We ran DFT (r2SCAN) on ZrScCN in R3m and found that its formation energy is -1.48 eV per atom.
We ran DFT (r2SCAN) on skutterudite Pt4ThGe12 (remark: metallic, and in good metals electrons carry most of the heat) and found that its bulk over shear modulus is 3.82, its longitudinal sound speed is 4.16 km/s, its transverse sound speed is 1.83 km/s, its mean sound speed is 2.07 km/s, its Debye temperature is 231 K and its minimum lattice thermal conductivity is 0.61 W/(m K). Measurements on it find a Debye temperature of 260 K (polycrystal, calorimetric, T^3 term of the normal-state heat capacity below 6 K).
We ran DFT (r2SCAN) on Al4CuRh5 in P4/mmm and found that its volume is 13.1 Å³ per atom.
We ran DFT (r2SCAN) on Sc4SeS3 in Cmmm and found that its bulk modulus is 100 GPa.
When Zn2SiO4 phase III is calculated with DFT (r2SCAN), the volume is 12.4 Å³ per atom. Experimentally, Zn2SiO4 (R-3) has a volume of 12.52 Å³/atom (diffraction).
When MnSrSO6 in P312 is calculated with ωB97X, the largest spin moment on one atom is 2.858 μB.
We ran DFT (r2SCAN) on InSc4N3 in P63/mmc and found that its electrons per atom (filled shells, N 2p) is 4.2 and its band centre from the Fermi level (filled shells, N 2p) is -4.01 eV.
When the (100) surface of Fe13Ga3 in Pm-3m is calculated with DFT (r2SCAN), the adsorption energy of whole NH3 in r2SCAN is -0.76 eV.
We ran DFT (r2SCAN) on AuAgScCa in F-43m and found that its electrons per atom (filled shells, Sc 3d) is 1.9, its band centre from the Fermi level (filled shells, Sc 3d) is -1.70 eV, its electrons per atom (filled shells, Ag 4d) is 9.8, its band centre from the Fermi level (filled shells, Ag 4d) is -5.23 eV, its electrons per atom (filled shells, Au 5d) is 9.7 and its band centre from the Fermi level (filled shells, Au 5d) is -4.87 eV.
We ran DFT (r2SCAN) on CuPt6Rh2 in C2/m and found that its magnetisation is 0.29 T and its spin polarisation at Fermi level is -6 %.
We ran DFT (r2SCAN) on Nb6InS8 in P-3 and found that its states at the Fermi level is 0.19 per eV per atom.
We ran DFT (r2SCAN) on AlRh2Ta in P4/mmm (using the WRh2Al cell parameters) and found that its lowest optical phonon at the zone centre (negative if imaginary) is 139.3 cm⁻¹.
When Pt2TaMg in P4/mmm is calculated with vdW-DF-C09, the density of states within about 0.2 eV of the Fermi level is 0.380 states/eV per atom and the mean Fermi velocity is 6.329 10⁵ m/s.
We ran hybrid DFT (HSE06) on the BeB12C2 (0001) surface in R-3m (terminated by 3 B over C, from the bulk band edges) and found that its surface electron affinity is 5.05 eV.
When ZnMgCs2As2 in P-4m2 is calculated with hybrid DFT (HSE06), the calculated band gap is 1.20 eV.
When BaGa2P4O14 in P-1 is calculated with DFT (r2SCAN), the calculated least direct gap slope with log volume is -5.45 eV and the hydrostatic bulk modulus is 63.0 GPa.